First-principles data

FeB4 (Pnnm) / PBEsol+DMFT / Sommerfeld coefficient γ: 5.020 mJ/(mol K²); vs experiment: Sommerfeld coefficient 10.2 mJ/(mol K²) (from the specific heat)
Ti2NiGa (P4/mmm) / DFT (r2SCAN) / E_hull: 78 meV per atom / cohesive energy: 4.64 eV/atom / electronic DOS g(EF): 0.52 per eV per atom / γ_band: 4.92 mJ/(mol K²) / density ρ: 6.45 g/cc
γ-Nb₄N₃ / DFT (r2SCAN) / phonon contribution to the entropy (T = 50 K): 7.7 J/(mol K) / phonon contribution to the entropy (T = 100 K): 38.5 J/(mol K) / phonon contribution to the entropy (T = 200 K): 100.8 J/(mol K) / phonon contribution to the entropy (T = 298 K): 150.5 J/(mol K) / phonon contribution to the entropy (T = 600 K): 257.6 J/(mol K) / phonon contribution to the entropy (T = 1000 K): 343.7 J/(mol K)
B₂PN (I4̄2d, #122) / PET-OMAD-S (machine-learned potential) / entropy at 298.15 K: 29.560 J/(mol K)
PdGeS (Pca2₁, #29) / DFT (r2SCAN) / phonon contribution to the entropy (T = 50 K): 5.1 J/(mol K) / phonon contribution to the entropy (T = 100 K): 22.2 J/(mol K) / phonon contribution to the entropy (T = 200 K): 57.0 J/(mol K) / phonon contribution to the entropy (T = 298 K): 82.8 J/(mol K) / phonon contribution to the entropy (T = 600 K): 132.3 J/(mol K) / phonon contribution to the entropy (T = 1000 K): 170.1 J/(mol K)
Mg₆Ir₂Pt (P3̄m1, #164) / DFT (r2SCAN) / E_hull: 42 meV per atom / cohesive energy: 3.80 eV/atom / electronic DOS g(EF): 0.20 per eV per atom / γ_band: 4.32 mJ/(mol K²) / density ρ: 8.11 g/cc / formation energy E_f calculated with spin–orbit coupling (SOC): -0.427 eV/atom
Zr₃Cu₄Ge₂ (P6̄2m, #189) / DFT (r2SCAN) / CV at 50 K: 54.0 J/(mol K) / CV at 100 K: 139.5 J/(mol K) / CV at 200 K: 197.1 J/(mol K) / CV at 298 K: 211.5 J/(mol K) / CV at 600 K: 221.4 J/(mol K) / CV at 1000 K: 223.2 J/(mol K)
alpha-MoB₂, -0.5% uniaxial strain along [1-100] / PBEsol+DMFT / Sommerfeld coefficient γ: 4.080 mJ/(mol K²); vs experiment: unstrained MoB2 (phase not stated): Sommerfeld coefficient 3.39 mJ/(mol K²)
MgCoIrSn (F4̄3m, #216) / PBEsol+DMFT / Sommerfeld coefficient γ: 12.856 mJ/(mol K²)
W₂Mo₂CrN₅ (P3m1, #156), at 15 GPa / PBEsol+DMFT / Sommerfeld coefficient γ: 22.96 mJ/(mol K²)
Ba3Pd2Cu (Pnma) / DFT (r2SCAN) / E_hull: 26 meV per atom / cohesive energy: 3.43 eV/atom / electronic DOS g(EF): 0.65 per eV per atom / γ_band: 9.18 mJ/(mol K²) / density ρ: 6.07 g/cc
ZrMnGe (P4/nmm) / DFT (r2SCAN) / E_hull: 43 meV per atom / cohesive energy: 4.93 eV/atom / electronic DOS g(EF): 0.43 per eV per atom / γ_band: 3.06 mJ/(mol K²) / density ρ: 6.94 g/cc
BaCeSe₄ (C2/m, #12) / r²SCAN+rVV10 / E_hull: 0.0 meV per atom / cohesive energy: 4.68 eV/atom / electronic DOS g(EF): 0.53 per eV per atom / γ_band: 7.44 mJ/(mol K²) / density ρ: 5.83 g/cc
Sc4FeZn3 (P4/mmm), (110) surface, 4.5 Å film / PBEsol+DMFT / Sommerfeld coefficient γ: 21.296 mJ/(mol K²)
Sc₄Co₅Al (P4/mmm, #123) / DFT (r2SCAN) / E_hull: 36 meV per atom / cohesive energy: 4.65 eV/atom / electronic DOS g(EF): 0.30 per eV per atom / γ_band: 7.1 mJ/(mol K²) / density ρ: 5.67 g/cc
HfAlNbN₃ (P3̄m1, #164), P-3m1 order with 33% unlike pairs / PBEsol+DMFT / Sommerfeld coefficient γ: 4.296 mJ/(mol K²)
Sc₂CrRu₃ (P6₃/mmc, #194) / DFT (r2SCAN) / E_hull: 50 meV per atom / cohesive energy: 5.41 eV/atom / electronic DOS g(EF): 0.85 per eV per atom / γ_band: 12.06 mJ/(mol K²) / density ρ: 7.69 g/cc
Zn5Al (Cmmm) / DFT (r2SCAN) / E_hull: 37 meV per atom / cohesive energy: 1.79 eV/atom / electronic DOS g(EF): 0.30 per eV per atom / γ_band: 4.26 mJ/(mol K²) / density ρ: 6.66 g/cc
LaPd5Si2 (Immm) / DFT (r2SCAN) / E_hull: 26 meV per atom / cohesive energy: 5.04 eV/atom / electronic DOS g(EF): 0.37 per eV per atom / γ_band: 6.96 mJ/(mol K²) / density ρ: 8.88 g/cc
NiAg₂Al₃ (P3m1, #156), on the lattice of NiAg2In3 / PBEsol+DMFT / Sommerfeld coefficient γ: 6.186 mJ/(mol K²)
Ba8Te4Se3S (R-3m) / r²SCAN+rVV10 / phonon contribution to the entropy (T = 50 K): 138 J/(mol K) / phonon contribution to the entropy (T = 100 K): 341 J/(mol K) / phonon contribution to the entropy (T = 200 K): 594 J/(mol K) / phonon contribution to the entropy (T = 298 K): 749 J/(mol K) / phonon contribution to the entropy (T = 600 K): 1026 J/(mol K) / phonon contribution to the entropy (T = 1000 K): 1229 J/(mol K)
RbPuOsO₆ (Imma, #74) / DFT (r2SCAN) / E_hull: 110 meV per atom / cohesive energy: 5.25 eV/atom / electronic DOS g(EF): 0.30 per eV per atom / γ_band: 6.48 mJ/(mol K²) / density ρ: 6.91 g/cc / formation energy E_f calculated with spin–orbit coupling (SOC): -2.060 eV/atom
a-Al-Y-O (cation ratio Al:Y = 77:23) / r²SCAN+rVV10 (remark: a learned potential made the glass) / phonon entropy Sph (T = 300 K): 1.83 k_B per atom / vibrational zero-point energy: 84.0 meV per atom
ZnIn₅ (P6̄m2, #187) / DFT (r2SCAN) / cohesive energy: 2.18 eV/atom / electronic DOS g(EF): 0.43 per eV per atom / γ_band: 6.00 mJ/(mol K²) / density ρ: 7.19 g/cc
La₂YGa₂ (C2/m, #12) / DFT (r2SCAN) / E_hull: 68 meV per atom / cohesive energy: 4.08 eV/atom / electronic DOS g(EF): 0.65 per eV per atom / γ_band: 7.65 mJ/(mol K²) / density ρ: 5.89 g/cc
Sc₂AsTe (P6₃/mmc, #194) / r²SCAN, harmonic / upper-to-lower edge frequency ratio of the lowest phonon band gap (r2SCAN, 1 if no gap): 1.07 / zero-point energy (ZPE) calculated with r2SCAN: 31.6 meV per atom / DFT (r2SCAN) vibrational entropy at T = 298 K: 130.0 J/(mol K)
Rh₂In₂Sn (P4/mbm, #127) / PBEsol+DMFT / Sommerfeld coefficient γ: 5.070 mJ/(mol K²)
PdNi₂Zn₃ (P4/mmm, #123) / PBEsol+DMFT / Sommerfeld coefficient γ: 6.330 mJ/(mol K²)
TiNb₂Ga (Ama2, #40) / a learned potential, harmonic, on a structure that the potential relaxed and DFT didn't / ω_upper/ω_lower of the lowest phonon gap (MLIP, 1 if none): 1 / ZPE (MLIP): 28.5 meV per atom / harmonic lattice entropy at 298 K from ML force field phonons: 139.2 J/(mol K)
CuMgO₂ (I4₁/amd, #141) / DFT (r2SCAN) / CV at 50 K: 7.6 J/(mol K) / CV at 100 K: 28.8 J/(mol K) / CV at 200 K: 62.0 J/(mol K) / CV at 298 K: 78.4 J/(mol K) / CV at 600 K: 93.6 J/(mol K) / CV at 1000 K: 97.6 J/(mol K)
Zr3Pd (Pm-3n) / DFT (r2SCAN) / E_hull: 75 meV per atom / cohesive energy: 5.59 eV/atom / electronic DOS g(EF): 1.29 per eV per atom / γ_band: 12.16 mJ/(mol K²) / density ρ: 7.70 g/cc
HoCu2In (Fm-3m) / DFT (r2SCAN) / E_hull: 31 meV per atom / electronic DOS g(EF): 0.32 per eV per atom / γ_band: 3.04 mJ/(mol K²) / density ρ: 9.61 g/cc